- CsKCa2Sb2 (P4mm): PBEsol (remark: without LO-TO splitting) highest-frequency Γ mode without LO–TO splitting 197 cm-1
- Cd4SnTe5 (Immm, No. 71): PET-OMAD-S (machine-learned potential) (remark: without LO-TO splitting) highest-frequency Γ mode without LO–TO splitting 123 cm-1
- PtPb2 (Fm-3m), on the lattice of PtIn2: PBEsol (remark: without LO-TO splitting) highest-frequency Γ mode without LO–TO splitting 148 cm-1
- B2 CoAl: MEAM (force field) (remark: without LO-TO splitting) highest-frequency Γ mode without LO–TO splitting 301 cm-1
- θ-Al2O3 (C2/m, No. 12), P = 6 GPa: r2SCAN (remark: without LO-TO splitting) highest-frequency Γ mode without LO–TO splitting 873 cm-1; vs lab value: Al2O3 (corundum, R-3c) at ambient pressure: highest zone-centre phonon 751 cm⁻¹ (ceramic, Raman backscattering)
- SrTeO3 (P2_1/c, No. 14): r2SCAN (remark: without LO-TO splitting) highest-frequency Γ mode without LO–TO splitting 769 cm-1
- perovskite-type NdRh3B: r2SCAN (remark: without LO-TO splitting) highest-frequency Γ mode without LO–TO splitting 469 cm-1
- FeCoP (Pnma, No. 62): r2SCAN (remark: without LO-TO splitting) highest-frequency Γ mode without LO–TO splitting 480 cm-1